DFT results

With DFT-LDA, we obtain for PtPdS₂ (I4₁22) a formation enthalpy of -0.5 eV atom⁻¹. Calculations on CuFeF4 (Pc) with r²SCAN+U yield a formation enthalpy of -2.2 eV atom⁻¹. Calculations on CaCsCl₃ (R-3) with r²SCAN+rVV10 yield a formation enthalpy of -2.6 eV atom⁻¹. Calculations on BaPdSb (P63/mmc) with r2SCAN meta-GGA yield a formation enthalpy of -1.0 eV atom⁻¹. With r²SCANh, we obtain for LaSrLiH₆ (I4mm) a formation enthalpy of -0.6 eV atom⁻¹. Calculations on Na₂KPS₄ (Pmn2₁) with r²SCAN+rVV10 yield a formation enthalpy of -1.1 eV atom⁻¹. With r2SCAN meta-GGA, we obtain for CsBaCuF5 (C2/c) a formation enthalpy of -2.9 eV atom⁻¹. With r²SCAN+rVV10, we obtain for BiK₂Rb (Fm-3m) a formation enthalpy of -0.5 eV atom⁻¹. Calculations on In₂Eu (Imma) with DFT (PBE) yield a formation enthalpy of -0.5 eV atom⁻¹. With PET-OMat-S (machine-learned potential), we obtain for NbW2CN2 (P-6m2) a formation enthalpy of -0.6 eV atom⁻¹. When InCuS2 (I-42d) is measured, the formation enthalpy is -222 kJ/mol (from 902 to 1,110 K, by Knudsen-cell mass spectrometry). With r2SCAN meta-GGA, we obtain for roquesite (InCuS₂) a formation enthalpy of -0.6 eV atom⁻¹. With r²SCAN+U, we obtain for U₂CoO₆ (P321) a formation enthalpy of -3.1 eV atom⁻¹. With SevenNet-0 (machine-learned potential), we obtain for ScYN2 (P4/nmm) a formation enthalpy of -1.8 eV atom⁻¹. With r²SCAN+rVV10, we obtain for PaNSe (R-3m) a formation enthalpy of -1.9 eV atom⁻¹. Calculations on YAgCs₂Cl₆ (Fm-3m) with DFT (PBEsol) yield a formation enthalpy of -1.9 eV atom⁻¹. Calculations on WNi2Os (Pmmn) with r2SCAN meta-GGA yield a formation enthalpy of 0.0 eV atom⁻¹.